compound; symmetry; system; method; remark; result; measured
CsCu3CdF12; R3m; -; r2SCAN; -; calculated least direct gap 1.09 eV; -
TaNi3; No. 59; +1.5% uniaxial strain along [001], other dimensions held; PBEsol; -; density of states within about 0.2 eV of the Fermi level 0.637 states/eV per atom; -
Mn3Ga; No. 221; -; r2SCAN; -; volume 14.2 Å³ per atom; -
Pt2Mo-type VNi2 (100) surface; No. 71; 5.0 Å film; PBE; doubtful: it includes the strain energy of another functional's geometry; surface energy 2.91 J/m²; -
AcAu; No. 221; -; r2SCAN; -; net moment 0.00 μB per atom; -
B1 lead(II) telluride; -; -; PBEsol; -; bulk modulus 45 GPa; bulk modulus = 45.6 GPa (rock salt, 0 K, ultrasonic wave velocity in single crystal)
BaLa2CuO5; P4/mbm; -; PBE; -; net moment 0.11 μB per atom; saturation moment per atom = 0.95 μB (La 422-phase, tetragonal P4/mbm, per Cu atom)
KMgInAs2; No. 119; -; HSEsol; -; net moment 0.00 μB per atom; -
LiNdTi2O6; No. 146; -; HSE06; 4f levels left out; calculated band gap 4.37 eV; -
BaHfN2; No. 129; -; r2SCAN+rVV10; -; energy of formation -1.64 eV per atom; -
mercury indium selenide; No. 156; -; r2SCAN+rVV10; -; energy of formation -0.50 eV per atom; -
L12 PtCu3; -; -; PBEsol; without LO-TO splitting; top optical phonon 240 cm⁻¹; -
ThSnSb; No. 129; -; r2SCAN+rVV10; -; net moment 0.00 μB per atom; -
KLuTe2; No. 164; -; HSE06; -; net moment 0.00 μB per atom; -
Cs2KP7; Cm; -; a fit to the RPA's screening (on r2SCAN's bands); -; inverse range of the screening 1.14 Å⁻¹; -
Ni3Os2Ir4; No. 123; -; r2SCAN; -; volume 13.0 Å³ per atom; -
LuNi2Si; P63/mmc; -; r2SCAN; -; volume 14.8 Å³ per atom; -
tin(II) sulfide; No. 198; -; r2SCAN; -; "hole mass in the heaviest direction 0.89 mₑ; density-of-states mass of the holes 2.55 mₑ; holes' distance to the next band at their edge 0.01 eV; holes' least distance to the next band, among the states near their edge 0.00 eV; greatest mass of either carrier in any direction 0.89 mₑ"; SnS (orthorhombic, Pnma): hole mass = 0.95 m_e (density-of-states)
Ni3Pb2S2; No. 166; -; PBEsol, Reuss's bound at 300 K; -; Reuss bulk modulus at 300 K by PBEsol 67.8 GPa; -
HfTi2Os3; No. 123; -; r2SCAN; -; "phonon-limited resistivity at 300 K along the best direction in r2SCAN 4.75 μΩ cm; ratio of the highest to the lowest resistivity by direction in r2SCAN 1.02; phonon-limited resistivity at 77 K by Ziman's formula in r2SCAN 0.56 μΩ cm; rise of the phonon-limited resistivity with temperature at 300 K in r2SCAN 0.385 % per K; Drude lifetime of the electrons at 300 K 62.3 fs; plasma energy in r2SCAN 4.04 eV"; -
Pd6SbTe2; No. 107; -; r2SCAN; -; net moment 0.00 μB per atom; -
CaMgAg2; No. 225; -; PBEsol; -; net moment 0.00 μB per atom; -
TiNiGa; No. 189; -; r2SCAN; -; "shear modulus 51 GPa; Young's modulus 138 GPa"; -
CdZnSeTe; R3m; -; HSE06@PBE; -; calculated smallest direct gap 1.464 eV; -
AlB2As3; No. 119; -; HSE06@PBE; -; calculated smallest direct gap 1.381 eV; -
Heusler Ni2ZrAl; -; -; PBE; -; energy of formation -0.61 eV per atom; -
MgHg2Te3; No. 156; -; LDA; -; "shear modulus (Hill average) 13.45 GPa; Young's modulus (Hill average) 36.62 GPa; elastic constant C11 67.66 GPa; elastic constant C12 36.48 GPa; elastic constant C13 30.01 GPa; elastic constant C33 67.22 GPa"; -
RbSnF3; No. 186; -; HSE06; -; calculated band gap 5.43 eV; -
NaCl-type strontium sulphide; -; at 4 GPa; r2SCAN; -; calculated smallest direct gap 3.246 eV; SrS (NaCl structure, Fm-3m) at ambient pressure: smallest direct gap = 4.83 eV (2 K, at X)
Mn2HfSn; No. 225; -; r2SCAN; -; energy of formation -0.14 eV per atom; -
cubic CsSnCl3; Pm-3m; -; r2SCAN with spin-orbit coupling; -; "spin splitting at the valence edge in r2SCAN 0.000 meV; Rashba coefficient of the valence edge in r2SCAN 0.00 eV Å; split-off energy of the conduction edge in r2SCAN 0.505 eV; spin splitting at the conduction edge in r2SCAN 0.000 meV; Rashba coefficient of the conduction edge in r2SCAN 0.00 eV Å"; -
lanthanum triiodide; No. 63; -; HSE06; -; calculated band gap 2.73 eV; band gap = 3.3 eV